Computed values

Within r2SCAN+U, CeMoBO6 [#14] is found to have a computed direct gap Eg^dir of 1.49 eV.

the sodium gallium bromide NaGaBr4 [#62] was studied in r2SCAN+rVV10, where its computed direct gap Eg^dir equals 4.04 eV.

Within HSE06, the lithium copper vanadium selenide LiCu2VSe4 [#111] is found to have a computed direct gap Eg^dir of 1.79 eV, a crystal density of 4.22 g/cm³ and an E_compound − E_competing phases of 25 meV/atom.

the francium potassium samarium fluoride Fr2KSmF6 [#225] was studied in HSE06 (remark: 4f levels left out), where its computed direct gap Eg^dir equals 8.17 eV, its computed band-gap energy (incl. SOC) equals 8.08 eV and its computed spin-orbit-corrected direct band-gap energy equals 8.08 eV.

Within HSE06, LuMoO3 [Pnma] is found to have a computed direct gap Eg^dir of 2.81 eV and a computed band-gap energy (incl. SOC) of 2.79 eV.

Li2Pb2CuB4O10 [#15] was studied in HSE06, where its computed direct gap Eg^dir equals 4.23 eV and its computed band-gap energy (incl. SOC) equals 4.18 eV.

Within HSE06, Bi2GaAsTe6 [#146] is found to have a computed direct gap Eg^dir of 0.89 eV.

LuFe2ScO6 [P3] was studied in HSE06, where its computed direct gap Eg^dir equals 3.05 eV. Measurements on Lu0.5Sc0.5FeO3 (alloy, hexagonal, P63cm) find a band gap of 1.75 eV (300 K, UV-Vis absorption).

Within HSE06, the rubidium manganese neptunium sulfide Rb2MnNp3S8 [#160] is found to have a computed direct gap Eg^dir of 2.13 eV.

rhombohedral CdTiO3 was studied in HSE06, where its computed direct gap Eg^dir equals 4.79 eV. As measured, CdTiO3 (R-3) has a band gap of 3.98 eV (film, 125.07 nm, UV-Vis transmission).

Within HSE06, BeSbAs [#92] is found to have a computed direct gap Eg^dir of 1.81 eV and a computed band-gap energy (incl. SOC) of 1.52 eV.

TlCu2AlTe4 [I-42m] was studied in HSE06, where its computed direct gap Eg^dir equals 0.49 eV, its computed band-gap energy (incl. SOC) equals 0.20 eV and its computed spin-orbit-corrected direct band-gap energy equals 0.26 eV.

Within HSE06, the radium calcium tin oxide Ra3CaSn2O6 [#164] is found to have a computed direct gap Eg^dir of 2.82 eV, a computed band-gap energy (incl. SOC) of 2.51 eV and a computed spin-orbit-corrected direct band-gap energy of 2.80 eV.

Within HSE06, the cadmium indium chloride CdIn6Cl8 [#148] is found to have a computed direct gap Eg^dir of 3.21 eV and a computed band-gap energy (incl. SOC) of 3.16 eV.

Within HSE06, Sr2HfGeO6 [#123] is found to have a computed direct gap Eg^dir of 4.32 eV, a computed band-gap energy (incl. SOC) of 3.97 eV and a computed spin-orbit-corrected direct band-gap energy of 4.18 eV.

C12H8Cl2N2 [P21/c] was studied in HSE06, where its computed direct gap Eg^dir equals 3.13 eV and its computed band-gap energy (incl. SOC) equals 2.75 eV.

Within r2SCAN, the yttrium indium nitride YIn4N5 [#160] is found to have a computed direct gap Eg^dir of 0.40 eV.

Within HSE06, NaBaNdSi3O9 [#19] (remark: 4f levels left out) is found to have a computed direct gap Eg^dir of 6.63 eV.

the barium strontium beryllium oxide Ba3SrBe2O6 [#164] was studied in HSE06, where its computed direct gap Eg^dir equals 3.68 eV and its computed band-gap energy (incl. SOC) equals 3.69 eV.

Within HSE06, K2CuBr5 [I4mm] is found to have a computed direct gap Eg^dir of 0.81 eV and a computed band-gap energy (incl. SOC) of 0.77 eV.

pyrite-type MgTe2 was studied in HSEsol, where its computed direct gap Eg^dir equals 1.81 eV, its computed band-gap energy (incl. SOC) equals 1.71 eV, its crystal density equals 5.43 g/cm³ and its E_compound − E_competing phases equals -45 meV/atom.

the cesium dysprosium yttrium telluride Cs3Dy2YTe6 [#12] was studied in HSE06 (remark: 4f levels left out), where its computed direct gap Eg^dir equals 2.55 eV, its computed band-gap energy (incl. SOC) equals 1.60 eV and its computed spin-orbit-corrected direct band-gap energy equals 2.42 eV.

the lead titanium oxide PbTi3O7 [#11] was studied in r2SCANh, where its computed direct gap Eg^dir equals 3.53 eV, its computed band-gap energy (incl. SOC) equals 3.18 eV, its crystal density equals 5.79 g/cm³ and its E_compound − E_competing phases equals -8 meV/atom. Experiment gives it a density of 5790 kg/m³ (monoclinic).

Within HSE06, MgMn2V4O12 [C2] is found to have a computed direct gap Eg^dir of 2.28 eV.